DFT results

CTiY (space group P4/nmm) by DFT-LDA (remark: doubtful: it includes the strain energy of another functional's geometry) -> formation enthalpy -0.21 eV atom⁻¹
AgAsIn2Te2 (space group I-4m2) by r2SCAN+rVV10 -> formation enthalpy -0.33 eV atom⁻¹
AuCCa2Ir (space group P4/mmm) by r2SCAN meta-GGA -> formation enthalpy -0.53 eV atom⁻¹
L12 PbPd3 by HSEsol -> formation enthalpy -0.47 eV atom⁻¹; vs experiment: formation enthalpy -118 kJ/mol, or -0.307 eV per atom (by direct synthesis calorimetry)